{"compound": "Cl5FTl2U", "space_group": "Cm", "method": "r2SCAN+rVV10", "electron occupation of the 5f subshell per uranium atom": 2.8, "mean energy of the filled uranium 5f states measured from the valence band edge [eV]": -1.04, "electron occupation of the 3p subshell per chlorine atom": 5.3, "mean energy of the filled chlorine 3p states measured from the valence band edge [eV]": -3.41, "electron occupation of the 2p subshell per fluorine atom": 5.4, "mean energy of the filled fluorine 2p states measured from the valence band edge [eV]": -5.75}
{"compound": "CuNi4InSe8", "space_group": "F-43m", "method": "r2SCAN", "normalized volume derivative of the magnetic moment, (V/M)(dM/dV)": 0.71, "bulk modulus under hydrostatic loading [GPa]": 80.7}
{"compound": "AlAs1−xPx (x = 0.875)/In0.125Ga0.875As0.375P0.625 heterojunction, (001) orientation, at the in-plane lattice constant of AlP", "method": "HSE06+SOC", "CBO (second layer relative to the first layer) [eV]": 0.540, "VBO (first layer relative to the second layer) [eV]": -0.830, "calculated band gap Eg of the first layer [eV]": 2.13, "calculated band gap Eg of the second layer [eV]": 1.84}
{"compound": "Ca6PdO8 (calcium palladium oxide)", "space_group": "Fm-3m", "method": "r2SCAN", "static k value": 11.0}
{"compound": "ordered W0.5Mo0.5S2", "space_group": "P-6m2", "system": "S antisite on the Mo site (S_Mo)", "method": "r2SCAN+rVV10 with HSE06 band edges", "remark": "further charges may be stable", "zero-phonon line for hole capture in charge state -1 [eV]": 0.74, "Franck–Condon shift for hole capture at charge -1 [eV]": 0.03, "peak emission energy Eem for hole capture at charge -1 (if radiative) [eV]": 0.71, "PL band width W(300 K) for hole capture by the -1 state [eV]": 0.09}
{"compound": "Li2LaBiS4 (lithium lanthanum bismuth sulfide)", "space_group": "P2/m", "method": "PBEsol", "volume per atom [A^3/atom]": 21.5}
{"compound": "Sr3CaS4", "space_group": "Cmmm", "method": "r2SCAN+rVV10", "formation energy from the elements [eV per atom]": -2.47}
{"compound": "ordered Na0.5Li0.5SnBr3", "space_group": "R3", "method": "PBEsol", "volume per atom [A^3/atom]": 30.3}
{"compound": "C4K3N4O2Re", "space_group": "P-1", "system": "conduction-band electrons", "method": "r2SCAN+SOC", "remark": "The electrons are so heavy that they may hop rather than move in bands, which the calculation assumes", "largest ratio of power factor to scattering time at 300 K [×10¹⁰ W/(m K² s)]": 2.6, "largest ratio of power factor to scattering time at 600 K [×10¹⁰ W/(m K² s)]": 1.6, "largest ratio of power factor to scattering time at 900 K [×10¹⁰ W/(m K² s)]": 1.2}
{"compound": "intermetallic SrAu4Cd2", "space_group": "I4/mmm", "method": "r2SCAN", "plasma frequency [eV]": 5.18, "vF,rms [×10⁵ m/s]": 9.09, "resistivity–mean free path product (ρλ) [×10⁻¹⁶ Ω m²]": 18.2, "min. plasma freq. [eV]": 4.84, "ωp,max [eV]": 5.34, "product of bulk resistivity and mean free path (ρ0λ) along the optimal axis [×10⁻¹⁶ Ω m²]": 16.9}
{"compound": "Mg2HgTe3", "space_group": "Cc", "method": "HSE06", "calculated band gap Eg [eV]": 2.01}
{"compound": "ordered Mg0.25Cd0.75S", "space_group": "P-43m", "system": "S antisite on the Cd site (S_Cd)", "method": "r2SCAN+rVV10 with HSE06 band edges", "E_ZPL (electron capture, initial charge +1) [eV]": 1.77, "lattice reorganization energy λ (e⁻ capture, initial q = +1) [eV]": 0.62, "average phonon energy for electron capture in charge state +1 [meV]": 25, "classical barrier for nonradiative electron capture in the +1 charge state [eV]": 0.54, "peak photon energy emitted if electron capture by the +1 charge state is radiative [eV]": 1.15, "spectral width of the emission at T = 300 K (e⁻ capture, initial q = +1) [eV]": 0.44}
{"compound": "orthorhombic V6Si5(011) on top of trigonal Si3N4(10-10)", "method": "r2SCAN+rVV10 with HSE06 band edges", "remark": "this method failed a lab check: a barrier's change between two metals on one substrate", "Schottky barrier to the conduction band [eV]": 3.77, "Schottky barrier to the valence band [eV]": 2.38}
{"compound": "CuRhF6 (copper rhodium fluoride)", "space_group": "R-3", "system": "Cu 2p level, reference: copper, in space group 225", "method": "r2SCAN", "remark": "Divalent Cu's line probably comes out about 1.5 eV too low, so even the shift's sign may be wrong; Its screening part is beyond any in our tests, so the electrons may have settled in a wrong state", "initial-state component of the XPS chemical shift [eV]": 0.98, "final-state contribution to the core-level shift [eV]": -3.02}
{"compound": "intermetallic PtCuIn4", "space_group": "P4/mmm", "method": "r2SCAN", "hyperbolic bandwidth [eV]": 0.00, "mean imaginary part of the interband dielectric function from 800 to 2500 nm": 30}
{"compound": "FePd2Zn", "space_group": "P4/mmm", "method": "r2SCAN", "bare conduction-electron plasma energy Ep [eV]": 6.26, "lowest unscreened intraband plasma energy over electric-field directions [eV]": 5.85, "plasmonic quality factor −ε1/ε2 at 633 nm": 0.25, "solar absorptance at zero transmittance [%]": 36, "T_lum (film thickness 10 nm) [%]": 26, "hyperbolic bandwidth [eV]": 0.00}
{"compound": "AsB2Sb", "space_group": "Cm", "system": "Cm site ordering, fraction of unlike pairs = 44%", "method": "HSE06", "calculated band gap Eg [eV]": 1.30}
{"compound": "C13H11Cl2NO2S", "space_group": "P-1", "method": "r2SCAN+rVV10", "hull distance [meV/atom]": 275, "E_coh [eV per atom]": 4.90, "theoretical density [g/cm3]": 1.65}
{"compound": "GeMg6O8", "space_group": "Fm-3m", "method": "r2SCAN", "volume per atom [A^3/atom]": 9.8}
{"compound": "Cs5AgO (cesium silver oxide)", "space_group": "C2/c", "method": "r2SCAN", "Vzz at the Ag nucleus [×10²¹ V/m²]": -2.03, "asymmetry parameter η of the Ag EFG tensor": 0.50, "Vzz at the O nucleus [×10²¹ V/m²]": 1.32, "asymmetry parameter η of the O EFG tensor": 0.98, "modulus of the oxygen nuclear quadrupole coupling e²Qq/h [MHz]": 0.816, "highest-frequency O NQR line [MHz]": 0.217}
{"compound": "spinel Cd2GeO4", "system": "(110) surface plane", "method": "r2SCAN", "surface ionization energy [eV]": 5.94}
{"compound": "AsO5P", "space_group": "P212121", "system": "absolute temperature 600 K", "method": "r2SCAN", "phonon frequency at 50% of cumulative κ_lat (grain size 100 nm) [cm^-1]": 103, "phonon frequency at 90% of cumulative κ_lat (grain size 100 nm) [cm^-1]": 283}
{"compound": "Fe2La2LiO12Po2", "space_group": "P3", "method": "r2SCAN+U", "net spin moment μS from a spin-orbit calculation [μB per formula unit]": 8.99}
{"compound": "FPb26RbSe26", "space_group": "I4mm", "system": "(310) surface plane", "method": "r2SCAN", "surface energy [J/m²]": 0.27}